Q: What does PBE+U give for BiSbCrO$_5$ [P$\bar{1}$]?
A: The largest spin moment on one atom is 2.920 μB.

Q: What does r2SCAN meta-GGA give for intermetallic Sc$_3$NiPd$_2$ [P4/mmm]?
A: The states at the Fermi level is 0.59 per eV per atom.

Q: What does r2SCAN meta-GGA give for Na$_5$Dy$_4$Si$_4$O$_{16}$F [I$\bar{4}$] (T = 300 K)?
A: The median speed (heat carriers) is 2.9 km/s.

Task: estimate the r2SCAN meta-GGA result for Hf2Mo [I4/mmm].
Answer: nearest neighbours (Hf–Mo) 2.84 Å

Q: What does HSE06 hybrid DFT give for calcium indate [Fd$\bar{3}$m]?
A: The calculated band gap is 3.58 eV.
Experiment gives CaIn2O4 (Pnma) a band gap of 3.2 eV (powder, approximate, RuO2-loaded photocatalyst).

Q: What does HSE06 hybrid DFT give for a niobium atom occupying a titanium lattice site (NbTi) in TiSn$_3$O$_8$ (titanium tin oxide) [Immm] (remark: further charges may be stable)?
A: The emission width at 300 K (hole capture at charge 0) is 0.62 eV.

Task: estimate the r2SCAN+rVV10 result for C$_6$H$_4$B$_2$O$_4$ [Pbca].
Answer: density 1.70 g/cm³, energy above competing phases 430 meV/atom and cohesive energy 5.60 eV/atom

Task: estimate the r2SCAN with HSE06 band edges result for a lithium atom occupying a lead lattice site (LiPb) in aragonite-type lead carbonate (at the defect's most favorable μ limit) (remark: further charges may be stable).
Answer: formation energy with Fermi level in mid gap 0.42 eV

Q: What does r2SCAN+U give for Na$_3$Ni$_2$PtO$_6$ (sodium nickel platinum oxide) [C2/m]?
A: The plasma frequency is 1.32 eV, the rms Fermi velocity is 1.09 ×10⁵ m/s, the resistivity times mean free path is 32.9 ×10⁻¹⁶ Ω m², the lowest plasma frequency is 0.94 eV, the highest plasma frequency is 1.50 eV and the resistivity times mean free path along best axis is 26.3 ×10⁻¹⁶ Ω m².

Q: What does r2SCAN+U give for Li$_2$Ni$_3$F$_8$ (lithium nickel fluoride) [C2/m]?
A: The field gradient Vzz (Li) is 0.054 ×10²¹ V/m², the field gradient's asymmetry (Li) is 0.31, the quadrupole coupling size (Li) is 0.053 MHz and the highest NQR line (Li) is 0.027 MHz.

Q: What does r2SCAN meta-GGA give for cadmium orthoborate [Pnnm] (spin-restricted)?
A: The volume is 11.8 Å³/atom.
As measured, Cd3(BO3)2 (Pnnm) has a volume of 11.70 Å³/atom (290 K, diffraction).

Task: estimate the r2SCAN meta-GGA result for Ti8C4N3 [C2/m].
Answer: highest vibration at Γ, without the longitudinal shift 722 cm⁻¹, lowest optical vibration 190 cm⁻¹ and root-mean-square frequency of the vibrations 454 cm⁻¹

Task: estimate the PBEsol+SOC result for YRhSn [P-62m].
Answer: superconducting gap 0.15 meV, gap spread 200 %, London penetration depth 78 nm, coherence length 320 nm, Sommerfeld coefficient with phonon enhancement 6.7 mJ/(K² mol of formula units) and states of both spins at Fermi level 0.61 per eV per atom

Q: What does r2SCAN+rVV10 with dielectric-dependent hybrid r2SCAN band edges give for a BeTe(110)/AlInP$_2$(112) [zincblende (110)] junction, lattice match 4 (remark: this method missed its lab check)?
A: The valence offset (film less substrate) is 0.23 eV and the conduction offset (film less substrate) is 0.58 eV.

Q: What does r2SCAN meta-GGA give for intermetallic CoNi$_4$Rh$_4$ [I4/mmm]?
A: The permittivity at 633 nm (ε1) is -18 and the permittivity at 633 nm (ε2) is 29.

Q: What does r2SCAN meta-GGA give for Ca$_2$Rh$_4$IrB$_4$ (calcium rhodium iridium boride) [Fmmm]?
A: The elastic constant (C44) is 88.9 GPa, the elastic constant (C55) is 82.7 GPa and the elastic constant (C66) is 82.3 GPa.

Q: What does r2SCAN+U give for potassium chromium trifluoride [P4/mmm]?
A: The Neel temperature is 57 K, the mean field temperature is 91 K, the Curie Weiss temperature is -79 K, the magnon bandwidth is 12 meV, the fastest magnon speed is 6.9 km/s and the slowest magnon speed is 2.9 km/s.
In the lab, KCrF3 (C2/m) shows a Néel temperature of 79.5 K (where incommensurate order sets in, from the heat capacity, on a polycrystal). In the lab, KCrF3 (I4/mcm) shows a Curie-Weiss temperature of 0 K (fitted 85-350 K).

Task: estimate the r2SCAN meta-GGA result for CdSiAsP [I212121].
Answer: hole mass (along c) 0.27 m_e, hole mass (along a) 0.50 m_e and hole mass (along b) 0.54 m_e

Task: estimate the r2SCAN+rVV10 result for melt-quenched amorphous C-Si (50 at.% Si, balance C, mass density 2.86 g cm⁻³) (remark: a learned potential made the glass).
Answer: pressure -7.8 GPa

Task: estimate the r2SCAN+rVV10 result for AlSb(100) with a SrHCl(001) overlayer.
Answer: work of separation 0.17 J/m², shortest distance across 3.57 Å and interface dipole -0.28 eV

Task: estimate the HSE06 hybrid DFT result for Sr$_2$CdSeO$_6$ [Fm$\bar{3}$m].
Answer: density 6.019 g/cm³, mean distance to the nearest neighbour 2.038 Å, lattice constant a 7.992 Å and mean distance from the Sr site to its 12 nearest neighbours 2.833 Å

Task: estimate the r2SCAN+U result for GdFeGeO$_5$ [Pbam].
Answer: electrons per atom (filled shells, Gd 5d) 1.1, band centre from the valence band top (filled shells, Gd 5d) -3.59 eV, electrons per atom (filled shells, Gd 4f) 7.1, band centre from the valence band top (filled shells, Gd 4f) -3.48 eV, electrons per atom (filled shells, Fe 3d) 5.6 and band centre from the valence band top (filled shells, Fe 3d) -5.88 eV

Q: What does r2SCAN+rVV10 give for SnCl$_2$·2H$_2$O [P2$_1$/c]?
A: The electron mass (along c) is 0.77 m_e, the electron mass (along b) is 1.6 m_e and the electron mass (normal to the bc plane) is 4.1 m_e.

Q: What does r2SCAN meta-GGA give for K$_2$Hf$_4$Mo$_3$Si$_3$O$_{24}$ [C2]?
A: The net magnetic moment is 0.00 μB/atom.

Task: estimate the r2SCAN meta-GGA result for Rh2O3(II)-type Fe2O3 [Pbcn] (+1% uniaxial strain along [100], other dimensions held).
Answer: largest spin moment on one atom 4.176 μB, energy relative to the unstrained cell 0.758 meV/atom and uniaxial stress, positive in tension 2.923 GPa
Experiment gives unstrained Fe2O3 (α, corundum, R-3c) an ordered moment of 5 μB (for Fe).

Q: What does r2SCAN meta-GGA give for a (100) slab of ordered NiGe$_{0.5}$Si$_{0.5}$ [P2$_1$/m] (top layer half a plane of Ge, then Ni and, on the other side, top layer half a plane of Ge, then Si)?
A: The mean surface energy is 2.01 J/m² and the mean tensile surface stress averaged over directions is 2.7 N/m.

Q: What does r2SCAN meta-GGA give for ordered CuGa$_{0.5}$Al$_{0.5}$Se$_2$ [I$\bar{4}$]?
A: The distance to the next valence band is 0.04 eV.

Q: What does DFT (PBEsol) give for ordered Sc$_{0.4}$In$_{0.2}$Al$_{0.4}$N [C2/m]?
A: The transverse speed of sound in a polycrystal is 5.158 km/s and the elastic Debye temperature is 780.0 K.

Q: What does r2SCAN+SOC give for Fr$_2$CoO$_3$ (francium cobalt oxide) [Cmcm]?
A: The magnetic anisotropy constant is 0.59 MJ/m³ and the magnetic anisotropy energy is 0.52 meV per magnetic atom.

Task: estimate the HSE06 hybrid DFT result for intermetallic AuSn$_2$Bi [Cmcm].
Answer: calculated band gap with spin-orbit coupling 0.00 eV

Task: estimate the DD-RSH-CAM result for a fluorine atom occupying a selenium lattice site (FSe) in B4 magnesium selenide.
Answer: transition level above valence band (+1/0) 3.62 eV, transition level below conduction band (+1/0) 1.01 eV, transition level above valence band (0/-1) 3.89 eV and transition level below conduction band (0/-1) 0.74 eV

Q: What does r2SCAN meta-GGA give for Y$_3$RuO$_7$ (yttrium ruthenium oxide) [C222$_1$]?
A: The nearest neighbours (Ru–O) is 1.92 Å and the nearest neighbours (Y–O) is 2.20 Å.